Calculated properties

U-Ni-Sn compound U<sub>2</sub>Ni<sub>2</sub>Sn (P4/mbm, no. 127) by DFT-r2SCAN -> density 12.02 g/cm³, energy relative to competing phases 60 meV/atom, E<sub>coh</sub> per atom 4.97 eV per atom, DOS(E<sub>F</sub>) 0.79 per eV per atom
vacancy-ordered double perovskite Cs2SnCl6 (Fm-3m) by r2SCAN+rVV10 -> density 3.65 g/cm³, energy relative to competing phases -95 meV/atom, E<sub>coh</sub> per atom 3.32 eV per atom
Rb4Sr(O2)3 (P-6) by DFT-r2SCAN -> density 3.73 g/cm³, energy relative to competing phases 151 meV/atom, E<sub>coh</sub> per atom 3.24 eV per atom
actinium iodide (AcI<sub>3</sub>) (P6<sub>3</sub>/m, no. 176) by r2SCAN+rVV10 -> density 6.01 g/cm³, energy relative to competing phases -306 meV/atom
rocksalt zirconium nitride by DFT-PBEsol -> density 7.409 g/cm³, average nearest-neighbor distance 2.276 Å, a-axis length 4.552 Å, mean N-site bond distance (CN = 6) 2.276 Å; vs experiment: density = 7.3 g/cm³ (B1, X-ray), a = 4.575 Å
RaCu6Sn2 (P4/mmm) by DFT-r2SCAN -> density 7.87 g/cm³, energy relative to competing phases 141 meV/atom, E<sub>coh</sub> per atom 3.55 eV per atom, DOS(E<sub>F</sub>) 0.33 per eV per atom
Sc-Ir compound Sc<sub>2</sub>Ir (I4/mcm, no. 140) by DFT-r2SCAN -> density 7.77 g/cm³, energy relative to competing phases 26 meV/atom, E<sub>coh</sub> per atom 5.89 eV per atom, DOS(E<sub>F</sub>) 0.98 per eV per atom
calcium iron oxide (Ca<sub>4</sub>FeO<sub>5</sub>) (C2, no. 5) by r2SCAN+U -> density 3.79 g/cm³, energy relative to competing phases 32 meV/atom
calcium disilicide (CaSi<sub>2</sub>) (P6<sub>3</sub>/mmc, no. 194) by DFT-r2SCAN -> density 2.52 g/cm³, energy relative to competing phases 77 meV/atom, E<sub>coh</sub> per atom 4.16 eV per atom, DOS(E<sub>F</sub>) 0.29 per eV per atom; vs experiment: CaSi2 (C12, R-3m): density = 2.5 g/cm³
Yb-Lu-Ga compound YbLuGa<sub>4</sub> (Pmmn, no. 59) by DFT-r2SCAN -> density 8.90 g/cm³, energy relative to competing phases 23 meV/atom, E<sub>coh</sub> per atom 3.58 eV per atom, DOS(E<sub>F</sub>) 0.49 per eV per atom
Sr2Mn2PdSb4 (P4mm) by DFT-r2SCAN -> density 6.19 g/cm³, energy relative to competing phases 25 meV/atom, E<sub>coh</sub> per atom 3.44 eV per atom, DOS(E<sub>F</sub>) 0.34 per eV per atom
Cu2ZnGeSe4 (Pmn21) by DFT-r2SCAN -> density 5.54 g/cm³, energy relative to competing phases 11 meV/atom, E<sub>coh</sub> per atom 3.34 eV per atom; vs experiment: Cu2ZnGeSe4 (tetragonal stannite, I-42m): density = 5.5 g/cm³ (observed)